Simulation summary

crystal	symmetry	system	functional	remark	result	observed
O₁₁SrTa₄	P6₃22, No. 182	-	r2SCAN	-	volume 13 Å^3/atom	volume = 13.05 Å³/atom (295 K, diffraction)
Ag₂BaSiTe₄	I222, No. 23	-	HSE06	-	calculated minimum direct band gap 0.71 eV	-
PtS	P42/mmc	+3% uniaxial strain along [001]	r2SCAN	-	mean transverse normal strain -1.378 %	-
orthorhombic BaS₃V	Cmc2₁, No. 36	-	r2SCAN+rVV10	the magnetic order is undecided	magnetic moment 0.2 μB/atom	-